First-principles data

Bi₂S₃, sheet, on the lattice of Bi2Se3
functional: DFT-PBE
ionisation energy: 6.5 eV

LiBeN(0001) (space group R3̄m, no. 166)
functional: DFT-r2SCAN
surface ionisation energy: 2.1 eV

zinc-blende InP(110), 8.3 Å film
functional: DFT (LDA)
surface ionisation energy: 5.4 eV
measured: surface ionisation energy = 5.85 eV ((110) face, photoemission)

NaBiS₂(112̄0) (space group R3̄m, no. 166), 12.2 Å film
functional: DFT-PBE
surface ionisation energy: 4.9 eV

pyrite-type PtSb₂(001), 6.5 Å film
functional: DFT (LDA)
surface ionisation energy: 4.8 eV

ordered GaSe₀.₅S₀.₅ (space group P3̄m1, no. 164), sheet, 1 layer
functional: vdW-DF-C09
remark: doubtful
surface ionisation energy: 5.9 eV

CaAlAs(112̄0) (space group P3m1, no. 156), 4.0 Å film
functional: DFT-PBEsol
surface ionisation energy: 3.8 eV

PbSeO3 (space group P21/m), (001) surface, 6.4 Å film
functional: DFT-r2SCAN
surface ionisation energy: 6.0 eV

GeSn₂N₄(010) (space group P2₁/m, no. 11), 6.6 Å film
functional: DFT-r2SCAN
surface ionisation energy: 6.1 eV

SrCl2 (space group Pnnm), (100) surface, 6.6 Å film
functional: DFT-PBEsol
surface ionisation energy: 7.5 eV

GeSb₂S₄, sheet
functional: DFT-HSE06
remark: doubtful
ionisation energy: 6.1 eV

Ti₃S₅Se, sheet, on the lattice of Hf3S5Se
functional: DFT-r2SCAN
ionisation energy: 6.4 eV

ordered Mg₀.₅Cd₀.₅S(112̄0) (space group P3m1, no. 156), 6.2 Å film
functional: DFT-PBEsol
surface ionisation energy: 6.1 eV

zinc-blende HgSe (space group F-43m), (110) surface, 6.5 Å film
functional: DFT-PBEsol
surface ionisation energy: 5.3 eV
measured: HgSe (F-43m): surface ionisation energy = 5.8 eV (photoelectric threshold)

ordered Zr₀.₅Ti₀.₅O₂(100) (space group Pmma, no. 51), 5.8 Å film
functional: DFT-PBE
surface ionisation energy: 6.3 eV

In₂GaAs₂Sb(112̄0) (space group P3m1, no. 156), 4.4 Å film
functional: DFT-PBE
surface ionisation energy: 5.1 eV